Simulation summary

HSE06 predicts that BiBO3 (R-3c, rhombohedral) has a theoretical least direct gap of 4.44 eV.
HSE06 gives Sr6CaMn4O13 (P21) a theoretical least direct gap of 3.63 eV.
GW (G0W0@r2SCAN) gives CaPo (Fm-3m) a theoretical least direct gap of 3.14 eV, a quasiparticle weight at valence top of 0.79, a quasiparticle weight at conduction bottom of 0.79, a theoretical band gap with spin-orbit coupling of 2.08 eV and a theoretical least direct gap with spin-orbit coupling of 2.39 eV.
HSE06 predicts that BiMnO3 (P21/c, monoclinic) has a theoretical least direct gap of 1.67 eV and a theoretical band gap with spin-orbit coupling of 1.64 eV. Experiment gives BiMnO3 (monoclinic distorted perovskite, C2/c) a band gap of 0.9 eV (powder, soft X-ray emission and absorption).